- BaSbTe2F (P2_1/m): vdW-DF3-opt2 formation enthalpy -1.60 eV per atom
- Ti4Fe7CuSn2Ge2 (Cmm2): r2SCAN meta-GGA highest magnetic moment on any atom 2.17 Bohr magnetons, spontaneous magnetization 0.08 T, magnitude of the spin polarisation of the Fermi-level density of states 13 %, E(lowest non-FM order) − E(FM) -36.9 meV per magnetic atom
- AgVI4 (C2/m): r2SCAN+U+rVV10 spontaneous magnetization 0.12 T, spin polarization at the Fermi level 94 %
- Ba2Cu3O6 (Fmmm): r2SCAN meta-GGA Ba-5d N(EF) per eV per Ba atom 0.097, Cu-3d N(EF) per eV per Cu atom 0.72, O-2p N(EF) per eV per O atom 0.59
- Ba2Pt6AlP (R-3m): r2SCAN meta-GGA bandgap calculated with spin–orbit coupling (SOC) 0.00 eV
- Ba2Ag3BiSb4 (P-4m2): r2SCAN+rVV10 magnitude of e²qQ/h at the Bi site 519 MHz, Bi NQR frequency ν_NQR (highest line) 86.5 MHz
- Ba3MnHf2O9 (P-3m1): r2SCAN+U shifted to the HSE06 gap direct optical absorption onset E_onset at 1 μm⁻¹ 3.75 eV, calculated absorption onset energy minus bandgap 0.18 eV, direct optical absorption onset E_onset at 10 μm⁻¹ 3.89 eV, absorption coefficient at 589 nm from direct transitions 0.00 per μm, η_max of an ideal 0.5 μm thick solar cell (direct transitions only) 0.4 %
- C9H14N4NiS4 (P-1): r2SCAN+rVV10 effective electron mass along a direction 5° from [010] 3.9 m_e, electron effective mass at 15° from the normal to the bc plane 46 m_e
- Al3Rh2 (P-3m1): DFT (PBEsol) minimum optical phonon frequency ω_min at the Γ point (imaginary modes negative) 168.6 cm-1
- Pt3Ti2CuAl6 (Cmmm): vdW-DF-C09 DOS near EF (about ±0.4 eV) 0.489 states/eV per atom
- La3AlO6 (Cmc2_1), La self-interstitial: r2SCAN with HSE06 band edges unpaired-spin count for q = +3 0.00, unpaired-spin count for q = +2 1, unpaired-spin count for q = +1 0.00, unpaired-spin count for q = 0 1, unpaired-spin count for q = -1 0.00
- PuBr4 (C2/m): r2SCAN+rVV10 nearest-neighbour Pu–Br distance 2.64 Å
- Nb3Co2NiSi3 (P3m1): r2SCAN+rVV10 DOS near EF (about ±0.2 eV) 0.356 states/eV per atom
- Pt12GaSn3 (P4/mmm), neutral Sn vacancy (site 1 of 2), 32-site supercell, all Δμ = 0 relative to the elemental phases: DFT (PBEsol) formation energy E_f 2.88 eV
- Sr4As2O (I4/mmm), Sr vacancy, multiplicity 4, Wyckoff letter c, fractional position 0, 0.5, 0: r2SCAN+rVV10 with HSE06 band edges (remark: further charges may be stable) (1-/2-) double acceptor level above the valence band 0.42 eV, (1-/2-) double acceptor level below the conduction band 1.41 eV
- Cu2NiSnO4 (P2/m): r2SCAN, Reuss's bound at 300 K r2SCAN-calculated K_Reuss at 300 K 133.9 GPa
- FeP4 (P2_1/c): r2SCAN meta-GGA atomic volume 14.3 A^3/atom; vs measured: FeP4 (C2221): volume 14.13 Å³/atom (diffraction)
- Ba2ScAuO4 (P4/mmm): DFT (PBEsol) c13 48.81 GPa, c33 232.4 GPa, c44 12.09 GPa, Poisson's ratio νH in the Hill approximation 0.343
- Sb3AsTe3 (C2/m): rev-vdW-DF2 DOS near EF (about ±0.4 eV) 0.177 states/eV per atom
- ZnAlGaSe2STe (P1): r2SCAN meta-GGA reciprocal of the direction-averaged inverse hole effective mass 0.394 m_e, G_Hill 25.97 GPa, Hill-averaged Young's modulus 64.96 GPa, Poisson's ratio νH in the Hill approximation 0.251, longitudinal sound velocity vl (polycrystalline) 4.150 km s⁻¹
- AgCuCo2O4 (P-6m2): PET-OMat-S (machine-learned potential) (remark: without LO-TO splitting) ω_max(Γ) 700 cm-1
- LiAc2HS3 (Immm): HSE06 hybrid DFT calculated minimum direct energy gap 2.93 eV, bandgap calculated with spin–orbit coupling (SOC) 1.99 eV, calculated lowest direct bandgap including spin-orbit interaction 2.90 eV
- NaAg2EuF8 (I422): r2SCAN meta-GGA spontaneous magnetization 0.56 T
- peretaite (CaSb4O4(SO4)2(OH)2·2H2O): r2SCAN+rVV10 hole effective mass along [001] 1.7 m_e, m*h,b 11 m_e
- MgSb2SiTe6 (R-3m): r2SCAN+rVV10 atomic volume 29.8 A^3/atom
- LiAc3Mn2O9 (P-3m1): r2SCAN+U spacing between the uppermost valence band and the next one of like spin 0.00 eV
- C11H8ClN5O7 (P-1): r2SCAN + spin-orbit coupling spin splitting ΔEVB 0.00 meV, valence-band spin-splitting constant 0.00 eV Å, spin-orbit-induced spin splitting in the conduction band 0.00 meV, spin-splitting parameter α of the conduction band 0.00 eV Å
- P21/c ZrO2(11-1) on P2/c LuTaO4(11-1), fit 2: r2SCAN+rVV10 with HSE06 band edges hole barrier from ZrO2 into LuTaO4 -0.221 eV, electron barrier from LuTaO4 into ZrO2 -0.727 eV
- C4H4BaO6 (P2_1/c): r2SCAN+rVV10 energy above the convex hull 128 meV atom⁻¹, cohesive energy Ec 5.24 eV per atom, crystal density 3.19 g/cc
- zincblende AlAs (F-43m), holes: r2SCAN + spin-orbit coupling thermoelectric power at 300 K and a carrier density of 1e+18 cm⁻³ 499 μV K⁻¹, thermoelectric power at 300 K and a carrier density of 1e+19 cm⁻³ 305 μV K⁻¹, thermoelectric power at 300 K and a carrier density of 1e+20 cm⁻³ 140 μV K⁻¹, thermoelectric power at 300 K and a carrier density of 1e+21 cm⁻³ 52 μV K⁻¹
- HfZr2N4 (Cmcm), (001) surface: r2SCAN meta-GGA surface IP 5.55 eV
- NaLa(SeO3)2 (P2_1/c): r2SCAN meta-GGA Vzz(Na) 1.01 ×10²¹ V/m², Na quadrupolar asymmetry parameter ηQ 0.90, magnitude of e²qQ/h at the Na site 2.53 MHz, Na NQR frequency ν_NQR (highest line) 1.43 MHz, Vzz(La) 7.67 ×10²¹ V/m², La quadrupolar asymmetry parameter ηQ 0.40